crystal  symmetry  case  functional  result  experiment
beta-tellurium(VI) oxide  -  under biaxial strain of -1.5% in the (11-20) plane  PBEsol  volume 11.4 Å³/atom  unstrained TeO3 (R-3c): volume 11.27 Å³/atom (diffraction)
monoclinic germanium monophosphide  -  Si incorporated on the P sublattice, 4i position, fractional coordinates 0.34, 0, 0.32  r²SCAN+rVV10 with HSE06 band edges  (0/-1) CTL above the VBM 0.04 eV; (0/-1) CTL below the CBM 1.08 eV  -
KFeAlH6  P312  -  r2SCAN  electron density-of-states effective mass 2.4 m_e; effective density of states in the conduction band at 300 K 9.2e+19 cm^-3; energy separation to the next conduction band 1.54 eV; hole effective mass mh* 12 m_e; valence band DOS mass 18 m_e; valence band effective density of states Nv at 300 K 1.9e+21 cm^-3  -
PdSn2  I41/acd  -  PBEsol  E_form -0.43 eV/atom  formation enthalpy -150 kJ/mol (at 300 K, by direct drop calorimetry)
SrCuSbOSe2  P2_1/m  -  r2SCAN  cV(298 K) 0.312 J g⁻¹ K⁻¹  -
ordered Cs0.5K1.5ZnH4  P-3m1  -  r2SCAN  convex hull distance ΔE_hull 59 meV atom⁻¹; atomisation energy per atom 2.05 eV/atom; theoretical density 2.33 g cm⁻³  -
La3Gd5O12  I2_12_12_1  -  r²SCAN shifted to the HSE06 gap  refractive index extrapolated to infinite wavelength 1.95; electronic contribution to the dielectric constant 3.82; n(589 nm) 1.99; long-wavelength birefringence 0.004; Δn(589 nm) 0.004; Abbe's number 39  -
ordered Mg0.25Zn0.75S  Pm  at 300 kelvin  r2SCAN  intragranular κ_lat along the a axis (grain size 100 nm) 5.5 W/m·K; lattice thermal conductivity along the b axis within a single 100 nm grain 7.3 W/m·K; lattice thermal conductivity along the c axis within a single 100 nm grain 5.3 W/m·K  -
ZrSb  Cmcm  -  r2SCAN  total spin magnetic moment with spin-orbit coupling 0.18 μB per formula unit  -
Fe3Al2Si4  Cmcm  -  r2SCAN  max. phonon frequency 496 cm⁻¹; average phonon frequency 304 cm⁻¹; Debye temperature from the mean phonon frequency 582 K; width of the widest forbidden frequency range between phonon bands 0 cm⁻¹; zero-point vibrational energy (ZPVE) 56.4 meV atom⁻¹; cV(298 K) 0.558 J g⁻¹ K⁻¹  -
SrPd2P2  P4/mmm  -  HSE06  computed band gap 0.00 eV  SrPd2P2 (ThCr2Si2 type, I4/mmm): band gap 0 eV (a metal, no gap)
Sr7Hf(BO3)6  R-3  -  r2SCAN  total (electronic + ionic) dielectric constant 10.9  -